Computed values

At the DFT-PBEsol level, hexagonal Lu2NS in P6_3/mmc, hexagonal shows a lowest optical phonon frequency at Γ (imaginary shown as negative) of 70.78 cm⁻¹, a ρ_ph(300 K) in the ab plane of 16.11 uOhm cm, a c-axis ρ_e-ph at room temperature of 114.3 uOhm cm, an electron-phonon coupling constant λ of 0.349 and an electronic mean free path ℓ at room temperature of 7.445 nm.

At the DFT (r2SCAN) level, SrPd9Al2 in I41/amd shows a ρλ along the worst axis of 18.5 ×10⁻¹⁶ Ω m².

At the DFT (r2SCAN) level, CuGe in P63/mmc shows a small-sphere absorption in water over the 400–700 nm range of 8.5 μm²/μm³ and a small-sphere absorption in water over the 700–1350 nm range of 2.3 μm²/μm³.

According to DFT (r2SCAN), Y4N2Te2S in C2/m has a modulus of elasticity in shear of 36.2 GPa, an E-modulus of 92.1 GPa, a Poisson's ratio of 0.27, a crystallographic density D_x of 5.10 g/cm3, a bulk modulus of elasticity of 64.7 GPa and an elastic anisotropy index Aᵁ of 1.4.

According to r2SCAN+rVV10, Ge29Sb14Se57 glass (at.%) (remark: a learned potential made the glass; its conductivities tend to be high) has a glass-limit thermal conductivity at room temperature from Cahill's formula of 0.31 W/m-K, a high-temperature minimum thermal conductivity (Cahill model) of 0.31 W/m-K, a longitudinal elastic wave speed of 2.50 km s⁻¹ and a v_T of 1.39 km s⁻¹.

At the r2SCAN+rVV10 level, monoclinic YPu2I6 in C2/m, monoclinic shows an Y-projected spin moment magnitude from a calculation with spin-orbit coupling of 0.18 Bohr magnetons, a Pu-projected spin moment magnitude from a calculation with spin-orbit coupling of 5.30 Bohr magnetons and a total spin magnetization with SOC of 12.57 μB per formula unit.

According to DFT (r2SCAN), KNaMnO2 in Cccm has an AFM ordering temperature (T_N) of 244 K, a mean-field transition temperature T_MF of 755 K, a Curie–Weiss temperature of -752 K, a magnon bandwidth of 77 meV and a max. magnon speed of 27 km s⁻¹.

At the DFT (r2SCAN) level, Sc4Ni2PdCu in R-3m shows a Pd quadrupolar coupling magnitude of 17.6 MHz, a Pd NQR frequency ν_NQR (highest line) of 5.29 MHz, an EFG V_zz (Cu) of 0.48 ×10²¹ V/m², a η_Q(Cu) of 0.00, a Cu quadrupolar coupling magnitude of 2.56 MHz and a Cu NQR frequency ν_NQR (highest line) of 1.28 MHz.

According to DFT (r2SCAN), monoclinic Ba4Rh2In3 in C2/m, monoclinic has a modulus of elasticity in shear of 12.7 GPa, an E-modulus of 33.2 GPa, a Poisson's ratio of 0.31, a crystallographic density D_x of 6.08 g/cm3, a bulk modulus of elasticity of 28.4 GPa and an elastic anisotropy index Aᵁ of 1.7.

According to DFT (r2SCAN), rhombohedral Ra2SbCl in R-3m, rhombohedral has a bandgap (r2SCAN, SOC not included) of 1.28 eV.

At the hybrid DFT (HSE06) level, the Li-C pair (Li_{i}–C_{O}) in α-quartz silicon(IV) oxide (remark: C_O–Li_i(+1) is lower with its parts further apart) shows an E_bind ((C_{O}-Li_{i})^• formed from C_{O}^× + Li_{i}^•, positive if bound) of -0.20 eV.

At the r2SCAN+rVV10 level, the neutral Ge vacancy in trigonal InGeSe3 in P-31m, trigonal (Ge-rich) shows a Δμ_tot of 0.0 Bohr magnetons.

According to hybrid DFT (HSE06), monoclinic PdSeO3 (palladium(II) selenite) in C2/m, monoclinic has a theoretical smallest direct band-gap energy E_g,dir of 2.19 eV and a theoretical SOC-corrected band gap of 2.17 eV. As measured, PdSeO3 (P21/m) has an optical gap of 2.71 eV (nanostructure, 2 layers, UV-vis absorption).

At the HISS level, triclinic C6H10Cl4N4Pd in P-1, triclinic (on the lattice of C6H10Cl4N4Ni) shows a theoretical band-gap energy of 4.39 eV.

At the DFT (r2SCAN) level, rhombohedral BiZrS2 in R-3m, rhombohedral shows a Bi 6s orbital occupancy per atom of 1.9, a Bi 6s-band center vs. E_F (occupied states) of -10.98 eV, a Bi 6p orbital occupancy per atom of 2.8, a Bi 6p-band center vs. E_F (occupied states) of -2.89 eV, a Zr 4d orbital occupancy per atom of 2.9 and a S 3p orbital occupancy per atom of 4.6.

According to PET-OMAD-S+D3(BJ) (machine-learned potential), Ag2GeSTe2 in Cmc21 has a lowest optical phonon frequency at Γ (imaginary shown as negative) of 25.52 cm⁻¹.

According to DFT (r2SCAN), the (001) surface plane of orthorhombic LaPdGa in Pnma, orthorhombic (La-terminated, with Pd beneath) has an electron work function of 2.78 eV.

At the r2SCAN+U level, Mn2MoO6 in Cm shows a magnetic moment of 0.89 μ_B/atom.

At the DFT (r2SCAN) level, YCoSb2 in P4/nmm shows a bulk modulus K of 78 GPa.

At the DFT (r2SCAN) level, the (110) surface of NiZnSb in F-43m (ending in half a plane of NiZnSb over NiZnSb) shows a direction-averaged surface stress (tensile positive) of 0.2 N/m.

At the DFT (LDA) level, orthorhombic CoCuPd8 in Cmmm, orthorhombic (at 3 GPa) shows a magnetic moment of 0.39 μ_B/atom.

According to r2SCAN+rVV10, monoclinic CaZrS3 (calcium zirconium sulfide) in C2/m, monoclinic has a crystallographic density D_x of 3.14 g/cm3 and an atomization energy per atom of 5.50 eV atom⁻¹.

According to DFT (r2SCAN), triclinic Mg4HfN4 in P-1, triclinic has an optical dielectric constant calculated with r2SCAN of 5.28.

According to DFT (r2SCAN), monoclinic Ca2LaNbO6 in Pc, monoclinic (at 300 K) has a phonon frequency at which cumulative κ_lat reaches 50% of the total of 52 cm⁻¹ and a phonon frequency at which cumulative κ_lat reaches 90% of the total of 276 cm⁻¹.